First-principles data

When CaW2O6 (space group Pnma) (no spin) is calculated with r2SCANh, the density ρ is 7.45 g/cm3.
We ran r2SCAN+rVV10 on a-Ge<sub>29</sub>As<sub>14</sub>Sb<sub>6</sub>Te<sub>51</sub> (remark: a learned potential made the glass) and found that its density ρ is 5.416 g/cm3, its E is 23.676 GPa, its average coordination number is 2.820, its average bond length is 2.670 Å and its energy of formation ΔE<sub>f</sub> is 0.058 eV/atom.
When Pb4N2HCl (space group R-3m) is calculated with r2SCAN meta-GGA, the density ρ is 9.216 g/cm3, the avg. NN distance r<sub>NN</sub> is 2.648 Å, the unit-cell edge length a is 3.726 Å, the cell parameter along the c axis is 40.16 Å and the average first-shell bond length around the Pb site is 2.600 Å.
We ran r2SCAN meta-GGA on CaLaPtAuAs<sub>2</sub> (space group Pmma, #51) and found that its density ρ is 8.84 g/cm3, its energy relative to competing phases is 22 meV atom⁻¹, its E<sub>coh</sub> is 4.69 eV/atom and its DOS(E<sub>F</sub>) is 0.11 per eV per atom.
We ran r2SCAN+rVV10 on a-Ge<sub>5</sub>Se<sub>95</sub> (remark: a learned potential made the glass) and found that its density ρ is 4.19 g/cm3.
When OsSi (space group F-43m) is calculated with r2SCAN+rVV10, the density ρ is 9.58 g/cm3, the energy relative to competing phases is 1109 meV atom⁻¹, the E<sub>coh</sub> is 5.97 eV/atom and the DOS(E<sub>F</sub>) is 0.24 per eV per atom. Experimentally, OsSi (FeSi type, P213) has a density of 13.71 g/cm³.
We ran r2SCAN+rVV10 on Lu<sub>3</sub>GeSe<sub>2</sub> (space group Immm, #71) and found that its density ρ is 9.23 g/cm3, its energy relative to competing phases is -24 meV atom⁻¹, its E<sub>coh</sub> is 5.53 eV/atom and its DOS(E<sub>F</sub>) is 0.24 per eV per atom.
When a-Sb<sub>17</sub>Ge<sub>7</sub>Te<sub>76</sub> is calculated with r2SCAN+rVV10 (remark: a learned potential made the glass), the density ρ is 5.767 g/cm3, the E is 20.983 GPa, the average coordination number is 2.510, the average bond length is 2.832 Å and the energy of formation ΔE<sub>f</sub> is 0.053 eV/atom.
We ran r2SCAN+rVV10 on amorphous Al67Zr27Nb6 oxide (remark: a learned potential made the glass) and found that its density ρ is 4.09 g/cm3.
When PtTiSF<sub>6</sub> (space group Pmmn, #59) is calculated with r2SCAN+U+rVV10, the density ρ is 4.77 g/cm3, the energy relative to competing phases is 319 meV atom⁻¹ and the DOS(E<sub>F</sub>) is 0.15 per eV per atom.
We ran r2SCAN+rVV10 on a-Sb<sub>27</sub>P<sub>7</sub>Te<sub>66</sub> (remark: a learned potential made the glass) and found that its density ρ is 5.720 g/cm3, its E is 22.193 GPa, its average coordination number is 2.593, its average bond length is 2.843 Å and its energy of formation ΔE<sub>f</sub> is 0.049 eV/atom.
We ran r2SCAN meta-GGA on L21 Ru<sub>2</sub>MnGe and found that its density ρ is 10.28 g/cm3, its energy relative to competing phases is -156 meV atom⁻¹, its E<sub>coh</sub> is 5.27 eV/atom and its DOS(E<sub>F</sub>) is 0.52 per eV per atom.
We ran r2SCAN+rVV10 on amorphous 51Al<sub>2</sub>O<sub>3</sub>–49La<sub>2</sub>O<sub>3</sub> (mol%) (remark: a learned potential made the glass) and found that its density ρ is 4.976 g/cm3, its E is 99.898 GPa, its mean cationic coordination number ⟨CN⟩ is 5.579, its average bond length is 2.218 Å and its energy of formation ΔE<sub>f</sub> is -3.496 eV/atom.
When Ca<sub>4</sub>OS<sub>3</sub> (space group Pmn2<sub>1</sub>, #31) is calculated with r2SCAN meta-GGA, the density ρ is 2.25 g/cm3, the energy relative to competing phases is 210 meV atom⁻¹ and the E<sub>coh</sub> is 4.94 eV/atom.
When a-Hf<sub>0.5</sub>Mg<sub>0.26</sub>Al<sub>0.24</sub>O<sub>0.648</sub>N<sub>0.648</sub> is calculated with r2SCAN+rVV10 (remark: a learned potential made the glass), the density ρ is 7.08 g/cm3.
We ran r2SCAN meta-GGA on pyrite-type NiAs2 (space group Pa-3) and found that its density ρ is 7.292 g/cm3, its avg. NN distance r<sub>NN</sub> is 2.389 Å, its unit-cell edge length a is 5.748 Å and its mean Ni–neighbor distance (6 nearest neighbors) is 2.389 Å. As measured, it has a density of 7.24 g/cm³ (pyrite, 298 K) and a = 5.77 Å.